First-principles data

lithium oxide (Li2O) (Fm-3m, no. 225) by r²SCAN => average linear thermal expansion coefficient at 300 K 21.0 ppm/K, coefficient of thermal expansion at 300 K in the full quasiharmonic approximation 23.0 ppm/K, average Gruneisen parameter at 300 K 1.43, thermal pressure coefficient γV at 300 K 5.1 MPa/K, volumetric expansion from zero-point vibrations relative to the static lattice 2.48 % of volume, average atomic volume at 300 K 8.24 Å^3/atom; vs measured: linear thermal expansion coefficient 33.6 10⁻⁶/K (300 to 1280 K, mean linear coefficient), volume 8.23 Å³/atom (diffraction)
K2MoO3S (C2/m) by r2SCAN shifted to the HSE06 gap => direct optical absorption onset E_onset at 1 μm⁻¹ 4.15 eV, computed absorption onset relative to the band gap 0.12 eV, direct optical absorption onset E_onset at 10 μm⁻¹ 4.29 eV, direct contribution to the absorption coefficient at 589 nm 0.00 per μm, theoretical maximum power conversion efficiency of a 0.5 μm thick solar cell from direct absorption 0.0 %
Cu (111)/TaC (110) (rock salt structure) by r2SCAN+rVV10 => separation work 3.66 J/m^2, work of adhesion Wad (at most 2γ_metal) 3.66 J/m^2, equilibrium contact angle 13.1 °, interfacial separation 2.01 Å
TiIrGa5 (P4/mmm, no. 123) by r²SCAN => wavelength at the reflectance minimum 410 nm, reflectance R(λ_dip) 47 %
Sc2NbAlB8 (P6/mmm, no. 191) by r²SCAN => Re(ε) at 633 nm 4.0, dielectric loss factor ε″ at 633 nm wavelength 28
Mg3LaY2Ir3 (Amm2, no. 38), (0 1 0) face, 18.8 Å thick layer by HSE12 => computed VBM–CBM gap 0.0 eV
Mg3Ir2Cu (Cmmm, no. 65) by r²SCAN => interband part of Im ε(ω) at a photon energy of 0.5 eV 34, interband part of Im ε(ω) at a photon energy of 0.75 eV 47, interband part of Im ε(ω) at a photon energy of 1 eV 41, interband part of Im ε(ω) at a photon energy of 1.25 eV 32, interband part of Im ε(ω) at a photon energy of 1.5 eV 27, interband part of Im ε(ω) at a photon energy of 2 eV 17
ZrCo2Pd (P4/mmm) by r²SCAN => formation enthalpy -0.3 eV/atom
Cu2SnS3 (Imm2), at 6 GPa by PET-OMAD-S (machine-learned potential) => min. optical phonon freq. at Γ (imag. as negative) 49.16 1/cm
PdAg3 (I4/mmm, no. 139) by r2SCAN+SOC => density of electronic states g(E) within roughly 0.2 eV on either side of the Fermi level 0.264 states/eV per atom, energy per atom referenced to the Pm-3m structure 1.63 meV atom⁻¹
La3Co2Ga3 (C2/m, no. 12) by r²SCAN => C46 -2.0 GPa
K3BAs2 (C2/c), Fe on K's site, site 8f at 0.2 0.45 0.98 by r2SCAN+rVV10 with HSE06 band edges => E(0/+) - E_VBM 0.41 eV, E_CBM - E(0/+) 1.69 eV, E(-/0) - E_VBM 1.81 eV, E_CBM - E(-/0) 0.29 eV